Reported measurements

[measured] Al(BMo)2 (Cmmm, 10 atoms per cell, powder): unit cell volume = 112 Å³
[measured] SnS2 (hexagonal, P-3m1, 3 atoms per cell): unit cell volume = 68 Å³
[measured] K5Eu2Si4O13F (P21/m, 50 atoms per cell, 293 K, diffraction): unit cell volume = 756 Å³
[measured] Al4C3 (D7_1, R-3m, hexagonal axes, Z = 3): unit cell volume = 242 Å³
[measured] Zr2TlN (MAX phase, P63/mmc, 8 atoms per cell): unit cell volume = 139 Å³
[measured] Pr2O3 (hexagonal, P-3m1, 5 atoms per cell): unit cell volume = 78 Å³
[measured] C21H21ClSn (R3, hexagonal axes, Z = 3, 298 K, diffraction): unit cell volume = 1470 Å³
[measured] CaPt2 (Fd-3m, Z = 8, powder): unit cell volume = 444 Å³
[measured] Li3Pb (β-Li3Bi type, Fm-3m, Z = 4, X-ray diffraction): unit cell volume = 299 Å³
[measured] NbBr5 (P-1, 12 atoms per cell, 215 K, diffraction): unit cell volume = 363 Å³
[measured] Cs2SnH6O12 (P-3, 21 atoms per cell, 150 K, diffraction): unit cell volume = 252 Å³
[measured] MgH2 (P42/mnm, 6 atoms per cell, diffraction): unit cell volume = 62 Å³